Ta2GaC MAX phase (space group P63/mmc), -2.4% biaxial strain in the (0001) plane; DFT (r2SCAN); cell length a 3.032 Å; length of lattice vector c 13.86 Å; density 13.35 g/cm³; avg. NN distance r_NN 2.324 Å; shortest Ta–neighbor distance in the first coordination shell 2.163 Å; d_max from Ta to its first coordination shell 2.163 Å [experimental value: unstrained Ta2GaC (MAX phase, P63/mmc): a = 3.1, c = 13.57 Å; unstrained Ta2GaC (P63/mmc): density = 13.05 g/cm³ (theoretical density from lattice parameters)]
KV2O4(IO3)3 (space group Ima2); PBE0; cell length a 13.723 Å; lattice parameter b 10.453 Å; length of lattice vector c 8.216 Å [experimental value: a = 14.136, b = 10.201, c = 8.064 Å (293 K, diffraction, on the paper's own axes)]